Calculations on trigonal MgCdZnO$_3$ (space group P$\bar{3}$m1, no. 164) (uniaxial [0001] strain of -1%) with r²SCAN (remark: without LO-TO splitting) yield a highest-frequency Γ mode without LO–TO splitting of 615 1/cm.
With r²SCAN, we obtain for hexagonal ScInS$_2$ (space group P6$_3$/mmc, no. 194) (remark: without LO-TO splitting) a highest-frequency Γ mode without LO–TO splitting of 367 1/cm.
Calculations on monoclinic PbCd$_5$Se$_6$ (space group C2/m, no. 12) with SevenNet-l3i5 (machine-learned potential) (remark: without LO-TO splitting) yield a highest-frequency Γ mode without LO–TO splitting of 159 1/cm.
With optB88-vdW, we obtain for hexagonal SrLiBi (space group P$\bar{6}$m2, no. 187) (remark: without LO-TO splitting) a highest-frequency Γ mode without LO–TO splitting of 363 1/cm.
With MACE-MPA-0 (machine-learned potential), we obtain for tetragonal VNi$_5$Cu$_2$ (space group I4/mmm, no. 139) (remark: without LO-TO splitting) a highest-frequency Γ mode without LO–TO splitting of 273 1/cm.
With PBEsol, we obtain for orthorhombic BaSrO$_4$ (space group Cmmm, no. 65) (under biaxial strain of +0.5% in the (100) plane) (remark: without LO-TO splitting) a highest-frequency Γ mode without LO–TO splitting of 927 1/cm.
Calculations on Y2SbO2 (space group I4/mmm) with PBEsol (remark: without LO-TO splitting) yield a highest-frequency Γ mode without LO–TO splitting of 545 1/cm.
With MACE-MPA-0 (machine-learned potential), we obtain for monoclinic La$_4$AlSiNO$_8$ (space group P2$_1$/c, no. 14) (remark: without LO-TO splitting) a highest-frequency Γ mode without LO–TO splitting of 1018 1/cm.
With PET-MAD-S 1.6+D3(BJ) (machine-learned potential), we obtain for cubic HgTe (space group F$\bar{4}$3m, no. 216) (under biaxial strain of -2.4% in the (001) plane) (remark: without LO-TO splitting) a highest-frequency Γ mode without LO–TO splitting of 114 1/cm. As measured, HgTe (zinc blende, F-43m) has a highest zone-centre phonon of 116 cm⁻¹ (film, 1.5 K, resonant Raman scattering).
With MACE-MPA-0 (machine-learned potential), we obtain for tetragonal AgAlPbO$_4$ (space group I$\bar{4}$, no. 82) (remark: without LO-TO splitting) a highest-frequency Γ mode without LO–TO splitting of 772 1/cm.
Calculations on HfZrO$_4$ (space group P2$_1$/c, no. 14) with r²SCAN (remark: without LO-TO splitting) yield a highest-frequency Γ mode without LO–TO splitting of 790 1/cm.
With r²SCAN, we obtain for orthorhombic Rb$_3$PO$_4$ (space group Pnma, no. 62) (remark: without LO-TO splitting) a highest-frequency Γ mode without LO–TO splitting of 1031 1/cm.
Calculations on TiSiC2 (space group P3m1) with PBEsol (remark: without LO-TO splitting) yield a highest-frequency Γ mode without LO–TO splitting of 722 1/cm.
With r²SCAN, we obtain for monoclinic Ca$_7$Mg$_2$N$_6$ (space group C2/m, no. 12) (remark: without LO-TO splitting) a highest-frequency Γ mode without LO–TO splitting of 530 1/cm.
With SevenNet-l3i5 (machine-learned potential), we obtain for tetragonal NbZrTi$_2$O$_8$ (space group P422, no. 89) (remark: without LO-TO splitting) a highest-frequency Γ mode without LO–TO splitting of 658 1/cm.
Calculations on monoclinic La$_2$NSeF (space group C2/m, no. 12) with r²SCAN (remark: without LO-TO splitting) yield a highest-frequency Γ mode without LO–TO splitting of 517 1/cm.
With SevenNet-0 (machine-learned potential), we obtain for MgZrCoIn (space group F-43m) (remark: without LO-TO splitting) a highest-frequency Γ mode without LO–TO splitting of 278 1/cm.
Calculations on cubic Ba$_2$LuFeO$_6$ (space group Fm$\bar{3}$m, no. 225) with r²SCAN (remark: not the ground state; without LO-TO splitting) yield a highest-frequency Γ mode without LO–TO splitting of 704 1/cm.
With PBEsol, we obtain for trigonal Pd$_9$CdIn$_2$ (space group P$\bar{3}$m1, no. 164) (remark: without LO-TO splitting) a highest-frequency Γ mode without LO–TO splitting of 206 1/cm.
Calculations on CaS2O7 (space group P-1) with r²SCAN (remark: without LO-TO splitting) yield a highest-frequency Γ mode without LO–TO splitting of 1352 1/cm.
Calculations on monoclinic HfS$_3$ (space group P2$_1$/m, no. 11) (sheared by +1.8% between the [100] and [010] axes) with MACE-MPA-0+D3(BJ) (machine-learned potential) (remark: without LO-TO splitting) yield a highest-frequency Γ mode without LO–TO splitting of 482 1/cm. As measured, unstrained HfS3 (P21/m) has a highest zone-centre phonon of 525 cm⁻¹ (Bu diatomic S-S stretch, infrared transmission).
With HSE06, we obtain for cubic Cs$_2$KMoF$_6$ (space group Fm$\bar{3}$m, no. 225) (remark: without LO-TO splitting) a highest-frequency Γ mode without LO–TO splitting of 524 1/cm.
Calculations on trigonal SrNbSbO$_6$ (space group P$\bar{3}$1c, no. 163) with r²SCAN (remark: without LO-TO splitting) yield a highest-frequency Γ mode without LO–TO splitting of 715 1/cm.
With r²SCAN, we obtain for triclinic CuInSiTe$_3$Se (space group P1, no. 1) (remark: without LO-TO splitting) a highest-frequency Γ mode without LO–TO splitting of 366 1/cm.